Computed values

When ZrTiSi [P4/nmm] is calculated with PBEsol+DMFT, the Sommerfeld coefficient is 7.875 mJ/(mol K²).

We ran r²SCAN+rVV10 on VMoSe2S2 [#187] and found that its distance to the convex hull is 39 meV atom⁻¹, its cohesion energy is 4.64 eV per atom, its DOS(EF) is 0.21 per eV per atom, its bare linear specific-heat coefficient γb is 3.00 mJ/(mol K²) and its density is 5.33 g cm⁻³.

We ran r²SCAN on LaAu2Sn [#225] and found that its distance to the convex hull is 42 meV atom⁻¹, its cohesion energy is 4.25 eV per atom, its DOS(EF) is 0.38 per eV per atom, its bare linear specific-heat coefficient γb is 3.60 mJ/(mol K²), its density is 11.48 g cm⁻³ and its formation energy E_f calculated with spin–orbit coupling (SOC) is -0.730 eV per atom.

When CaAuIn [#62] is calculated with r²SCAN, the vibrational entropy at 50 K is 22.5 J/(mol K), the vibrational entropy at 100 K is 56.4 J/(mol K), the vibrational entropy at 200 K is 102.3 J/(mol K), the vibrational entropy at 298 K is 131.1 J/(mol K), the vibrational entropy at 600 K is 182.7 J/(mol K) and the vibrational entropy at 1000 K is 220.8 J/(mol K).

We ran r²SCAN on K2NaAlH6 [Fm-3m] and found that its vibrational entropy at 50 K is 12 J/(mol K), its vibrational entropy at 100 K is 46 J/(mol K), its vibrational entropy at 200 K is 107 J/(mol K), its vibrational entropy at 298 K is 156 J/(mol K), its vibrational entropy at 600 K is 274 J/(mol K) and its vibrational entropy at 1000 K is 383 J/(mol K).

When Mg2Pd4SnSb [R-3m] is calculated with r²SCAN, the distance to the convex hull is 25 meV atom⁻¹, the cohesion energy is 3.83 eV per atom, the DOS(EF) is 0.34 per eV per atom, the bare linear specific-heat coefficient γb is 6.32 mJ/(mol K²), the density is 8.79 g cm⁻³ and the formation energy E_f calculated with spin–orbit coupling (SOC) is -0.619 eV per atom.

When CoCu [#156] is calculated with r²SCAN, the distance to the convex hull is 41 meV atom⁻¹, the cohesion energy is 4.27 eV per atom, the DOS(EF) is 0.51 per eV per atom, the bare linear specific-heat coefficient γb is 2.38 mJ/(mol K²) and the density is 9.15 g cm⁻³.

We ran r²SCAN on LaZnSnH [P4/nmm] and found that its distance to the convex hull is 0.0 meV atom⁻¹, its cohesion energy is 3.41 eV per atom, its DOS(EF) is 0.08 per eV per atom, its bare linear specific-heat coefficient γb is 0.80 mJ/(mol K²), its density is 6.94 g cm⁻³ and its formation energy E_f calculated with spin–orbit coupling (SOC) is -0.660 eV per atom.

We ran r²SCAN, harmonic, at constant volume on anti-rutile Ti2N and found that its r2SCAN harmonic phonon heat capacity at 298 K is 57.6 J/(mol K).

When LaBS3 [#33] is calculated with r²SCAN, the vibrational entropy at 50 K is 14.0 J/(mol K), the vibrational entropy at 100 K is 44.0 J/(mol K), the vibrational entropy at 200 K is 96.0 J/(mol K), the vibrational entropy at 298 K is 134.5 J/(mol K), the vibrational entropy at 600 K is 212.0 J/(mol K) and the vibrational entropy at 1000 K is 273.0 J/(mol K).

When AlRuGa [Pmmm] is calculated with PBEsol+DMFT, the Sommerfeld coefficient is 2.688 mJ/(mol K²).

We ran r²SCAN on Sc2NiRu [#123] and found that its distance to the convex hull is 0.0 meV atom⁻¹, its cohesion energy is 5.34 eV per atom, its DOS(EF) is 0.34 per eV per atom, its bare linear specific-heat coefficient γb is 3.16 mJ/(mol K²) and its density is 6.50 g cm⁻³.

When V2Cr2GaSnC2 [#164] (2 + 2 superlattice) is calculated with PBEsol+DMFT, the Sommerfeld coefficient is 22.128 mJ/(mol K²).

We ran r²SCAN on NiRh5Al6 [#71] and found that its distance to the convex hull is 27 meV atom⁻¹, its cohesion energy is 5.51 eV per atom, its DOS(EF) is 0.44 per eV per atom, its bare linear specific-heat coefficient γb is 12.4 mJ/(mol K²) and its density is 7.81 g cm⁻³.

We ran r²SCAN+rVV10 on Y3RuI3 [#11] and found that its distance to the convex hull is 0.0 meV atom⁻¹, its cohesion energy is 4.58 eV per atom, its DOS(EF) is 0.28 per eV per atom, its bare linear specific-heat coefficient γb is 4.55 mJ/(mol K²), its density is 5.63 g cm⁻³ and its formation energy E_f calculated with spin–orbit coupling (SOC) is -1.131 eV per atom.

When Ba2HfNbO6 [#225] (+3% biaxial strain in the (111) plane, other dimensions held) is calculated with PBEsol+DMFT, the Sommerfeld coefficient is 13.54 mJ/(mol K²).

When MnNi9Sb2 [#123] is calculated with r²SCAN, the distance to the convex hull is 25 meV atom⁻¹, the cohesion energy is 4.31 eV per atom, the DOS(EF) is 0.49 per eV per atom, the bare linear specific-heat coefficient γb is 13.9 mJ/(mol K²), the density is 9.42 g cm⁻³ and the formation energy E_f calculated with spin–orbit coupling (SOC) is -0.125 eV per atom.

Experiment gives MnGa4 (Im-3m) a Sommerfeld coefficient of 9.15 mJ/(mol K²) (at low temperatures, by relaxation calorimetry, on several crystals glued together). When MnGa4 [Im-3m] (+1% biaxial strain in the (110) plane) is calculated with PBEsol+DMFT (remark: not the ground state), the Sommerfeld coefficient is 17.700 mJ/(mol K²).

When Ta4SiTe4 [#55] is calculated with r²SCAN+rVV10, the distance to the convex hull is 0.0 meV atom⁻¹, the cohesion energy is 5.93 eV per atom, the DOS(EF) is 0.08 per eV per atom, the bare linear specific-heat coefficient γb is 1.71 mJ/(mol K²), the density is 8.90 g cm⁻³ and the formation energy E_f calculated with spin–orbit coupling (SOC) is -0.575 eV per atom.

We ran r²SCAN on Sc3AsSe2 [#71] and found that its heat capacity Cv at 50 K is 36.6 J/(mol K), its heat capacity Cv at 100 K is 93.0 J/(mol K), its heat capacity Cv at 200 K is 130.8 J/(mol K), its heat capacity Cv at 298 K is 141.0 J/(mol K), its heat capacity Cv at 600 K is 147.6 J/(mol K) and its heat capacity Cv at 1000 K is 148.8 J/(mol K).

Measurements on In (I4/mmm) find a heat capacity of 26.74 J/(mol K) (298.15 K). We ran r²SCAN on In [I4/mmm] and found that its heat capacity Cv at 50 K is 19.2 J/(mol K), its heat capacity Cv at 100 K is 23.2 J/(mol K), its heat capacity Cv at 200 K is 24.5 J/(mol K), its heat capacity Cv at 298 K is 24.7 J/(mol K), its heat capacity Cv at 600 K is 24.9 J/(mol K) and its heat capacity Cv at 1000 K is 24.9 J/(mol K).

We ran r²SCAN on Mn2FeSnN [#123] and found that its distance to the convex hull is 95 meV atom⁻¹, its cohesion energy is 4.05 eV per atom, its DOS(EF) is 0.35 per eV per atom, its bare linear specific-heat coefficient γb is 4.15 mJ/(mol K²), its density is 7.50 g cm⁻³ and its formation energy E_f calculated with spin–orbit coupling (SOC) is -0.211 eV per atom.

We ran r²SCAN on CaMnNiP2 [I-4m2] and found that its distance to the convex hull is 87 meV atom⁻¹, its cohesion energy is 4.22 eV per atom, its DOS(EF) is 0.44 per eV per atom, its bare linear specific-heat coefficient γb is 5.15 mJ/(mol K²) and its density is 4.70 g cm⁻³.

When Rh2InGe [Pmmn] is calculated with r²SCAN, the distance to the convex hull is 41 meV atom⁻¹, the cohesion energy is 4.79 eV per atom, the DOS(EF) is 0.35 per eV per atom, the bare linear specific-heat coefficient γb is 3.28 mJ/(mol K²) and the density is 9.51 g cm⁻³.